- monoclinic Ba₂UHfO₆ (space group C2/m): r2SCAN+U (remark: the magnetic order is undecided) largest atomic moment 1.66 μB, magnetisation 0.00 T, lead of parallel spins over the best other order 0.0 meV per magnetic atom
- tetragonal Ta₂CuAl (space group P4/mmm): EAM (force field) (remark: doubtful: it relaxed to a cell whose proportions differ from the given one's by over 8%) elastic constant C11 256.8 GPa, elastic constant C12 39.32 GPa, elastic constant C13 110.6 GPa, elastic constant C33 166.0 GPa, elastic constant C44 49.47 GPa
- cubic VFe₂B (space group Fm-3m): DFT (PBE) density 7.47 g/cm³, energy above competing phases 254 meV/atom, cohesive energy 5.55 eV/atom, states at Fermi level 0.08 per eV per atom
- AlB2-type HfB2 (space group P6/mmm), at 2.5 GPa: DFT (PBEsol) elastic constant C33 490.7 GPa, elastic constant C44 284.5 GPa, Poisson's ratio (Hill average) 0.139, longitudinal speed of sound in a polycrystal 7.366 km/s, transverse speed of sound in a polycrystal 4.771 km/s, elastic Debye temperature 731.6 K [measured: HfB2 (AlB2 type, P6/mmm) at ambient pressure: Poisson's ratio 0.12; HfB2 (P6/mmm) at ambient pressure: Debye temperature 550 K]
- cubic Li₂SnSb (space group Fm-3m): r2SCAN meta-GGA density 5.07 g/cm³, energy above competing phases 154 meV/atom, cohesive energy 2.58 eV/atom, states at Fermi level 0.36 per eV per atom
- orthorhombic U₄BN₄ (space group Cmcm): r2SCAN meta-GGA largest atomic moment 1.56 μB, magnetisation 0.00 T, size of the spin polarisation at Fermi level 0.0 %, lead of parallel spins over the best other order -7 meV per magnetic atom
- cubic Mo₃Al (space group Pm-3m): DFT (PBE) calculated band gap 0.00 eV [measured: Mo3Al (Pm-3n): band gap 0 eV (a metal, no gap)]
- tetragonal dipotassium hexachlorotungstate (space group I4/mmm): r2SCAN+U+rVV10 density 3.37 g/cm³, energy above competing phases -66 meV/atom
- hexagonal CoBe₃B₂ (space group P6/mmm): r2SCAN meta-GGA volume 7.2 Å³/atom
- trigonal bismuth oxysulphide (space group P-3m1): HSE06@PBE calculated band gap 2.41 eV
- hexagonal tantalum monoarsenide (space group P6₃/mmc): revPBE calculated band gap 0.00 eV
- monoclinic lunar caustic (space group C2/c): r2SCAN+rVV10 density 4.74 g/cm³, cohesive energy 3.62 eV/atom [measured: AgNO3 (Pbca): density 4.352 g/cm³ (given as specific gravity)]
- w-boron nitride, [11-20] axis strained uniaxially by -2%: DFT (PBEsol) static dielectric constant 6.8 [measured: unstrained BN (phase not stated): static permittivity 4.2 (ceramic, 298 K, at 1 MHz)]
- CrVO4-type indium orthophosphate: r2SCAN meta-GGA static dielectric constant 8.5
- rhombohedral elemental antimony (space group R-3m), pressure: 1 GPa: DFT (PBEsol) (remark: doubtful) density of states within about 0.2 eV of the Fermi level 0.079 states/eV per atom, Drude plasma energy (mean over directions) 2.655 eV, Drude plasma energy (in the basal plane) 2.949 eV, resistivity times mean free path, ρλ (mean over directions) 66.19 10⁻¹⁶ Ω m², resistivity times mean free path, ρλ (in the basal plane) 55.79 10⁻¹⁶ Ω m², resistivity times mean free path, ρλ (along c) 105.5 10⁻¹⁶ Ω m²
- rhombohedral KFe(CN)₃ (space group R3m): r2SCAN meta-GGA density 2.33 g/cm³, energy above competing phases 66 meV/atom, cohesive energy 5.50 eV/atom